At the r2SCAN+rVV10 level, cubic C4 Co1 Li1 O4 (space group P-43m) shows a G of 3 GPa and a Young's modulus of 8 GPa.
According to r2SCAN, ScNiIrIn (space group F-43m) has a G of 27.6 GPa, a Young's modulus of 78.4 GPa, a Poisson's ratio ν of 0.42, a density of 10.6 g cm⁻³, a K of 160 GPa and a universal elastic anisotropy (AU) of 68.
According to r2SCAN, BaCaAu2As2 (space group P-3m1) has a G of 34.6 GPa, a Young's modulus of 87.9 GPa, a Poisson's ratio ν of 0.27, a density of 8.06 g cm⁻³, a K of 59.4 GPa and a universal elastic anisotropy (AU) of 0.77.
At the r2SCAN+rVV10 level, tetragonal ordered MgTe0.2Se0.8 (space group I-4m2) shows a G of 16.1 GPa, a Young's modulus of 43.4 GPa, a Poisson's ratio ν of 0.35, a density of 3.43 g cm⁻³, a K of 48.0 GPa and a universal elastic anisotropy (AU) of 1.2.
At the r2SCAN level, hexagonal C1 Sn1 Ta1 Ti1 (space group P-6m2) shows a G of 75.0 GPa, a Young's modulus of 196 GPa, a Poisson's ratio ν of 0.30, a density of 9.86 g cm⁻³, a K of 166 GPa and a universal elastic anisotropy (AU) of 0.38.
At the r2SCAN level, Ti4Cr2Ge5 (space group Ibam) shows a G of 93 GPa and a Young's modulus of 221 GPa.
At the r2SCAN level, tetragonal Sc2 Si4 V3 (space group P41212) shows a G of 112 GPa, a Young's modulus of 267 GPa, a Poisson's ratio ν of 0.20, a density of 4.42 g cm⁻³, a K of 146 GPa and a universal elastic anisotropy (AU) of 0.08.
At the r2SCAN level, cubic Ag1 Mg2 Nd1 (space group Fm-3m) shows a G of 20.4 GPa, a Young's modulus of 53.9 GPa, a Poisson's ratio ν of 0.32, a density of 5.50 g cm⁻³, a K of 49.6 GPa and a universal elastic anisotropy (AU) of 0.07.
Measurements on CuInS2 (I-42d) find a bulk modulus of 75 GPa. Measurements on CuInS2 (chalcopyrite, I-42d) find a density of 4.74 g/cm³ (298 K). At the r2SCAN level, CuAu-type copper indium sulfide shows a G of 27.1 GPa, a Young's modulus of 72.5 GPa, a Poisson's ratio ν of 0.34, a density of 4.74 g cm⁻³, a K of 74.2 GPa and a universal elastic anisotropy (AU) of 1.0.
According to r2SCAN, orthorhombic Ni1 Sb1 Zr1 (space group Pnma) has a G of 59 GPa and a Young's modulus of 156 GPa.
According to r2SCAN, tetragonal Pt1 Ta1 W2 (space group P4/nmm) has a G of 124 GPa and a Young's modulus of 325 GPa.
At the r2SCAN level, monoclinic V2O5 (vanadium(V) oxide) (space group C2/m) shows a G of 35 GPa and a Young's modulus of 88 GPa.
At the r2SCAN level, rhombohedral La3 O6 Sc1 (space group R-3) shows a G of 45.1 GPa, a Young's modulus of 121 GPa, a Poisson's ratio ν of 0.34, a density of 5.61 g cm⁻³, a K of 128 GPa and a universal elastic anisotropy (AU) of 0.44.
At the PBEsol level, orthorhombic CaGa2O4 (calcium gallate) (space group Pnma) shows a G of 55 GPa and a Young's modulus of 144 GPa.
At the r2SCAN+U level, monoclinic Cr1 O8 P2 Sn1 (space group P21/m) shows a G of 35.7 GPa, a Young's modulus of 83.7 GPa, a Poisson's ratio ν of 0.17, a density of 4.04 g cm⁻³, a K of 41.8 GPa and a universal elastic anisotropy (AU) of 1.5.
At the r2SCAN level, KPb2 (space group P63/mmc) shows a G of 12.4 GPa, a Young's modulus of 32.1 GPa, a Poisson's ratio ν of 0.29, a density of 7.12 g cm⁻³, a K of 25.6 GPa and a universal elastic anisotropy (AU) of 0.12.
According to r2SCAN, tetragonal Ga2 Ni1 Rh4 Sc1 (space group P4/mmm) has a G of 86.1 GPa, a Young's modulus of 226 GPa, a Poisson's ratio ν of 0.31, a density of 9.81 g cm⁻³, a K of 199 GPa and a universal elastic anisotropy (AU) of 0.11.
According to r2SCAN, tetragonal Al2 Sc1 Y1 (space group P4/mmm) has a G of 41.0 GPa, a Young's modulus of 103 GPa, a Poisson's ratio ν of 0.26, a density of 3.67 g cm⁻³, a K of 72.7 GPa and a universal elastic anisotropy (AU) of 5.0.
According to r2SCAN, tetragonal Pd2 Sc1 Zn1 (space group I4/mmm) has a G of 52.1 GPa, a Young's modulus of 139 GPa, a Poisson's ratio ν of 0.33, a density of 8.60 g cm⁻³, a K of 140 GPa and a universal elastic anisotropy (AU) of 1.2.
At the r2SCAN level, Te2O5 (space group P21) shows a G of 45 GPa and a Young's modulus of 105 GPa.
At the r2SCAN+rVV10 level, trigonal Br6 Na3 Sc1 (space group P-31c) shows a G of 7.7 GPa, a Young's modulus of 20.4 GPa, a Poisson's ratio ν of 0.33, a density of 3.40 g cm⁻³, a K of 19.8 GPa and a universal elastic anisotropy (AU) of 0.19.
According to r2SCAN, hexagonal Sc1 W2 (space group P63/mmc) has a G of 61.7 GPa, a Young's modulus of 167 GPa, a Poisson's ratio ν of 0.35, a density of 12.4 g cm⁻³, a K of 187 GPa and a universal elastic anisotropy (AU) of 0.14.
According to r2SCAN, Sc2CoNi2 (space group Immm) has a G of 22.0 GPa, a Young's modulus of 62.1 GPa, a Poisson's ratio ν of 0.41, a density of 5.80 g cm⁻³, a K of 118 GPa and a universal elastic anisotropy (AU) of 18.
According to r2SCAN, NbMn4P2 (space group P42/mnm) has a G of 92.0 GPa, a Young's modulus of 230 GPa, a Poisson's ratio ν of 0.25, a density of 7.16 g cm⁻³, a K of 153 GPa and a universal elastic anisotropy (AU) of 0.41.